Computed values

A neutral Ga vacancy (9-fold site) in CaCoGa6 (P4/mmm) (32-atom cell) was studied in PBEsol, where its density of states within about 0.4 eV of the Fermi energy equals 0.484 states/eV per atom.

FrK₂CoO₂ (I4/mmm) was studied in r2SCAN, where its K 3p PDOS per atom integrated over occupied states equals 5.9, its centre of gravity of the occupied K 3p states with respect to the top of the valence band equals -14.85 eV, its Co 3d PDOS per atom integrated over occupied states equals 7.5, its centre of gravity of the occupied Co 3d states with respect to the top of the valence band equals -1.81 eV, its O 2p PDOS per atom integrated over occupied states equals 5.2 and its centre of gravity of the occupied O 2p states with respect to the top of the valence band equals -3.55 eV.

Within r2SCAN+rVV10, KBiCl6 (P1) is found to have a m*_DOS (electrons) of 13 m₀, an effective conduction band density of states (300 K) of 1.1e+21 cm⁻³, an energy offset of the second conduction band from the first of 1.32 eV, a hole effective mass m_h* of 1.9 m₀, a hole DOS mass m_dh of 3.6 m₀ and a VB effective density of states at 300 K of 1.7e+20 cm⁻³.

NbOsSi (Pnma) was studied in r2SCAN, where its heat of formation equals -0.63 eV per atom.

Mg₂PtGa₃ (P6₃/mmc) was studied in r2SCAN, where its DOS at E_F with SOC equals 0.21 per eV per atom.

ordered K₀.₅Na₀.₅RbSe (P4mm) was studied in SevenNet-l3i5 (machine-learned potential) (remark: without LO-TO splitting), where its ω_max(Γ) equals 178 1/cm.

Within r2SCAN, Pm4SmN5 (I4) is found to have an electron eff. mass (ab plane) of 0.091 m₀ and an electron effective mass along the c axis of 1.3 m₀.

Within r2SCAN with HSE06 band edges, the point defect Te_Sb in YNiSb (F4̄3m) (in the growth environment that most promotes this defect) is found to have a defect formation enthalpy with the Fermi energy at midgap of 0.43 eV.

Cr on W's site in Bi2WO6 (Pca21) was studied in r2SCAN with HSE06 band edges, where its ZPL energy for hole capture by the -1 charge state equals 1.90 eV, its Franck–Condon relaxation energy on hole trapping by the -1 charge state equals 0.96 eV, its mean phonon energy ħω for hole capture at q = -1 equals 65 meV, its lower-bound estimate of the Huang–Rhys parameter S for hole trapping in charge state -1 equals 14.7, its classical barrier for nonradiative hole capture in charge state -1 equals 0.23 eV and its free-to-bound emission peak (radiative hole capture, initial q = -1) equals 0.93 eV.

Within r2SCAN, La₂Fe₁₂Si₇ (P6̄) is found to have an average volume per atom of 14.1 Å3/atom.

Experiment gives HgIn2Te4 (I-42m) an electronic permittivity of 8.53 (defect stannite, single crystal, along c, 300 K, infrared reflectivity). Within r2SCAN+rVV10 with independent particles and r2SCAN+rVV10's gap, HgIn₂Te₄ (I4̄2m) (structure relaxed with r2SCAN+rVV10) is found to have a high-frequency dielectric constant ε_∞ of 10.5.

Experimentally, V2O5 (Pmmn) has a volume of 12.65 Å³/atom (diffraction). Within r2SCAN+U, B-V₂O₅ (C2/c) is found to have an average volume per atom of 10.2 Å3/atom.

Within r2SCAN, RbLi6TaO6 (R-3m) is found to have a Li–O nearest-neighbor distance of 1.95 angstrom, a Ta–O nearest-neighbor distance of 2.02 angstrom and a Rb–Li nearest-neighbor distance of 2.96 angstrom.

Within r2SCAN+rVV10, BaAgTeF (P4/nmm) is found to have a Bader partial charge averaged over Ag sites of 0.12 e, a Bader partial charge averaged over Ba sites of 1.57 e, a Bader partial charge averaged over Te sites of -0.83 e and a Bader partial charge averaged over F sites of -0.86 e.

Rb2In2B2P4O16(OH)2 (P-1) was studied in HSE06, where its calculated E_g^dir equals 6.29 eV and its bandgap calculated with spin–orbit coupling (SOC) equals 6.26 eV.

CaIrGaSn (C2/m) was studied in r2SCAN, where its elastic constant C11 equals 106 GPa, its elastic constant C12 equals 41.9 GPa, its elastic constant C13 equals 37.5 GPa, its elastic constant C22 equals 158 GPa, its elastic constant C23 equals 86.6 GPa and its elastic constant C33 equals 116 GPa.